Computed values

| compound | space group | case | observed | functional | remark | result |
|---|---|---|---|---|---|---|
| hexagonal PaPt3 | P6_3/mmc, No. 194 | - | - | r²SCAN | - | λ 0.29; proportion of the total e-ph coupling strength λ carried by the three lowest-lying branches 24 %; SC transition temperature (Tc) 0.00 K; Tc^aniso 0.00 K; Sommerfeld constant γ including the electron-phonon factor (1 + λ) 5.4 mJ/(K² mol of formula units); density of states at the Fermi level for both spins 0.45 per eV per atom |
| monoclinic RbHgI3·H2O | Cc, No. 9 | - | - | r2SCAN+rVV10 | - | EFG Vzz (Rb) -4.76 ×10²¹ V/m²; (Vxx − Vyy)/Vzz at the Rb site 0.73; Rb quadrupolar coupling magnitude 15.4 MHz; highest NQR transition frequency for Rb 8.35 MHz; EFG Vzz (O) -15.4 ×10²¹ V/m²; (Vxx − Vyy)/Vzz at the O site 0.79 |
| triclinic C26H16 | P-1, No. 2 | at 1 GPa | C26H16 (P-1): a = 6.292, b = 7.673, c = 16.424 Å (single crystal, 123 K, single-crystal X-ray diffraction, on the paper's own axes) | r2SCAN+D3(BJ) | doubtful: two programs disagree under rVV10 | a 6.384 angstrom; ΔV/V0 -7.002 % |
| tetragonal ScNi5Al4 | P4/mmm, No. 123 | - | - | r²SCAN | - | shear modulus μ 65.1 GPa; Young's modulus 172 GPa; Poisson coefficient 0.32; ρ_calc 5.95 g/cc; bulk modulus B 160 GPa; A^U 2.3 |
| monoclinic RbCmP4O12 | C2/c, No. 15 | - | - | r²SCAN | - | Cm local moment mCm 6.53 μ_B |
| ZnAl2Se3Te | P1 | - | - | DFT-LDA | - | me* 0.20 m_e |
| interface of SiSn (Sn content 12.5%) with SiGe (Ge content 68.75%) on Si0.5Ge0.5(001) | - | - | - | HSE06 + SOC | - | CBO (second layer relative to the first layer) 0.276 eV; VBO (first layer relative to the second layer) -0.228 eV; calculated bandgap of the first layer 0.844 eV; calculated bandgap of the second layer 0.892 eV |
| amorphous Si0.82Al0.18O0.472N0.959 | - | - | - | r2SCAN+rVV10 | a learned potential made the glass; this method failed its lab check; its conductivities tend to be low | thermal conductivity (Allen-Feldman, 600 K) 1.69 W/m-K |
| tetragonal TiNbWAl | P4mm, No. 99 | at 2.5 GPa | - | GGA-PBEsol | - | lowest zone-centre optic mode frequency (negative when imaginary) 158.8 1/cm |
| SrLa4Pb2GeBi | C2/m | (131) surface | - | r²SCAN | - | γ_surf 0.8 J m-2 |
| triclinic CaH4P2O8 | P-1, No. 2 | - | - | r²SCAN | - | average QTAIM atomic volume of Ca 13.0 Å³; average QTAIM atomic volume of H 1.4 Å³; average QTAIM atomic volume of P 2.9 Å³; average QTAIM atomic volume of O 17.0 Å³ |
| SnSb3As | Cc | - | - | r2SCAN+rVV10 | - | shortest Sb–As distance 2.66 angstrom; shortest Sn–As distance 2.68 angstrom; shortest Sn–Sb distance 2.87 angstrom |
| orthorhombic Ti4NbB6 | Cmmm, No. 65 | - | - | r²SCAN | - | unscreened free-carrier plasma energy ħω_p 3.74 eV; unscreened plasma energy (minimum over polarisation directions) 2.66 eV; lowest plasmon energy ħω_pl 21.62 eV; solar absorptivity of the opaque material 46 %; visible light transmittance of a 10 nm film 24 %; spectral width of the indefinite-permittivity range 0.00 eV |
| orthorhombic RaPoI | Immm, No. 71 | - | - | HSE | - | calculated band gap 0.9 eV |
| cubic CaZrIr4 | F-43m, No. 216 | - | - | r²SCAN | - | volume per atom 17 Å³/atom |
| triclinic ZnAuF5 | P-1, No. 2 | free carriers (electrons) | - | r2SCAN + SOC | - | Seebeck coefficient at 300 K and a carrier concentration of 1e+18 cm⁻³ -692 uV/K; Seebeck coefficient at 300 K and a carrier concentration of 1e+19 cm⁻³ -494 uV/K; Seebeck coefficient at 300 K and a carrier concentration of 1e+20 cm⁻³ -299 uV/K; Seebeck coefficient at 300 K and a carrier concentration of 1e+21 cm⁻³ -127 uV/K |
| monoclinic SrMgIn | C2/m, No. 12 | - | - | r²SCAN | - | real part of the dielectric constant at a wavelength of 633 nm -8.1; dielectric loss factor ε″ at 633 nm wavelength 18 |
| trigonal AsS3 | P321, No. 150 | - | - | r2SCAN+rVV10 | - | ρ_calc 2.47 g/cc; E_compound − E_competing phases 74 meV atom⁻¹; E_coh per atom 3.11 eV atom⁻¹ |
| ZnS0.625Te0.375/MgS on ZnSe(001) | - | - | - | HSE06 + SOC | - | CBO (second layer relative to the first layer) 0.412 eV; VBO (first layer relative to the second layer) 2.096 eV; calculated bandgap of the first layer 2.031 eV; calculated bandgap of the second layer 4.539 eV |
| film of TaO2(110) on SrTiO3(100) | - | - | - | r2SCAN+rVV10 | this method failed a lab check: work of separation | work of separation 1.88 J m-2 |
| Cu4FeGe2S7 | C2 | (100) surface, ending in CuS over CuS and GeS, from the bulk band edges | - | r²SCAN | - | surface electron affinity (EA) 4.6 eV |
| monoclinic Hf2TiNi2Pd2As4 | Pm, No. 6 | at 600 K | - | r²SCAN | metallic, and in good metals electrons carry most of the heat; the lattice part leaves out scattering by electrons, so may be too high | κph ∥ a 1.8 W/m-K; κ_lat (b axis) 2.5 W/m-K; c-axis lattice thermal conductivity 2.2 W/m-K |
| CsCaTiBr6 | C2 | - | - | r2SCAN+U+rVV10 | - | heat of formation -1.8 eV atom⁻¹ |
| orthorhombic Si2(CN2)N2 | Aea2, No. 41 | C-site Ru, in equilibrium with the phases into which the crystal would decompose | - | r2SCAN with HSE06 band edges | - | formation energy at the VBM for charge state +2 2.84 eV; formation energy at the VBM for charge state +1 3.04 eV; formation energy at the VBM for charge state 0 5.22 eV; formation energy at the VBM for charge state -1 7.81 eV; formation energy at the VBM for charge state -2 12.18 eV; formation energy at the VBM for charge state -3 17.15 eV |